Calculated properties

Na2S [Pnma] was studied in DFT-r2SCAN, where its K0 equals 31 GPa. In the lab, Na2S (antifluorite, Fm-3m) shows a bulk modulus of 49.4 GPa. orthorhombic intermetallic CaAu [Cmcm] was studied in r2SCAN+rVV10, where its K0 equals 56 GPa. Within DFT-r2SCAN, hexagonal C1 S1 V2 [P6_3/mmc] is found to have a K0 of 166 GPa. Within r2SCAN+U, orthorhombic Fe1 Ni1 O5 P1 [Pnma] is found to have a K0 of 153 GPa. monoclinic Cu1 Na1 O4 P1 [P2_1/c] was studied in DFT-r2SCAN, where its K0 equals 88 GPa. tetragonal copper magnesium indium sulfide CuMg2InS4 [I-42m] was studied in DFT-r2SCAN, where its K0 equals 66 GPa. Within DFT-r2SCAN, hexagonal zirconium tantalum copper carbide Zr2Ta2CuC3 [P6_3/mmc] is found to have a K0 of 214 GPa. monoclinic intermetallic Mg4Rh2In5 [P2/m] was studied in DFT-r2SCAN, where its K0 equals 58 GPa. Within PET-OMAD-S (machine-learned potential), tetragonal magnesium silver gallium telluride Mg2AgGaTe4 [I-42m] is found to have a K0 of 39 GPa. rhombohedral titanium gold carbide Ti3Au3C2 [R-3m] was studied in DFT-r2SCAN, where its K0 equals 172 GPa. monoclinic Ga2 Se7 Si2 [C2/m] was studied in DFT-PBEsol, where its K0 equals 43 GPa. Within DFT-r2SCAN, trigonal intermetallic YRh3In2 [P-3m1] is found to have a K0 of 150 GPa. Within DFT-PBEsol, V7Sn [I4/mmm] is found to have a K0 of 184 GPa. Within DFT-r2SCAN, tetragonal intermetallic ScPd2Zn [P4/mmm] is found to have a K0 of 136 GPa. Within DFT-r2SCAN, rhombohedral hafnium aluminum carbide Hf2AlC [R-3m] is found to have a K0 of 140 GPa. hexagonal As3 Co6 Mg1 P1 [P-6m2] was studied in DFT-r2SCAN, where its K0 equals 169 GPa. AlB2-type MnB2 was studied in DFT-r2SCAN, where its K0 equals 196 GPa. Experiment gives it a bulk modulus of 169.9 GPa (powder, X-ray diffraction in a diamond anvil cell). V6SiC3 [P21/m] was studied in DFT-r2SCAN, where its K0 equals 244 GPa. Within DFT-r2SCAN, triclinic Ag4 P3 Se4 [P-1] is found to have a K0 of 30 GPa. triclinic Ca4 Mn3 O12 Sb1 [P-1] was studied in r2SCAN+U, where its K0 equals 176 GPa. Within DFT-PBEsol, tetragonal intermetallic YZrSn [I4/mmm] is found to have a K0 of 81 GPa. tetragonal intermetallic Cu5ZnGa2 [I4/mmm] was studied in DFT-r2SCAN, where its K0 equals 139 GPa. Within PET-OMat-S (machine-learned potential), hexagonal intermetallic Zr3Ni2PdAl3 [P-62m] is found to have a K0 of 128 GPa. orthorhombic intermetallic Ir2PtNi [Pmm2] was studied in MACE-MPA-0 (machine-learned potential), where its K0 equals 300 GPa. RbBF4 [Pnma] was studied in DFT-r2SCAN, where its K0 equals 20 GPa. Within DFT-PBEsol, TaMoCoRh [Pmmm] is found to have a K0 of 268 GPa. La5Sn3 [P63/mcm] was studied in DFT-r2SCAN, where its K0 equals 48 GPa. Within r2SCAN+U, orthorhombic copper nickel vanadium oxide CuNiVO4 [Cmcm] is found to have a K0 of 147 GPa. Within DFT-r2SCAN, hexagonal intermetallic Ti6NiGa2 [P-62m] is found to have a K0 of 128 GPa. InSnBi [P3m1] was studied in DFT-PBEsol, where its K0 equals 51 GPa. Within DFT-HSE06, cubic intermetallic CaTiIrAl [F-43m] is found to have a K0 of 135 GPa. monoclinic zirconium carbide Zr4C3 [C2/m] was studied in DFT-r2SCAN, where its K0 equals 174 GPa.